Computed values

formula, space group, functional, remark, result, lab value
HfMn6Sn6, P6/mmm, r2SCAN, -, maximum on-site magnetic moment 3.59 μB; saturation magnetization 0.00 T; unsigned degree of spin polarisation at E_F 0.00 %; magnetic energy difference ΔE = E_other − E_FM (lowest-energy other order) -30 meV per magnetic atom, "ordered moment 2.18 μB (powder, for Mn, 2 K, neutron diffraction)"
NaCa6O6(O2), P21/c, r2SCAN+U, the magnetic order is undecided, maximum on-site magnetic moment 0.38 μB; saturation magnetization 0.06 T; magnetic energy difference ΔE = E_other − E_FM (lowest-energy other order) 0.0 meV per magnetic atom, -
YCr2Si2, I4/mmm, r2SCAN, -, maximum on-site magnetic moment 2.89 μB; saturation magnetization 0.00 T; unsigned degree of spin polarisation at E_F 0.00 %; magnetic energy difference ΔE = E_other − E_FM (lowest-energy other order) -331 meV per magnetic atom, -
VMn7C, P4/mmm, r2SCAN, -, maximum on-site magnetic moment 3.83 μB; saturation magnetization 0.30 T; unsigned degree of spin polarisation at E_F 40 %, -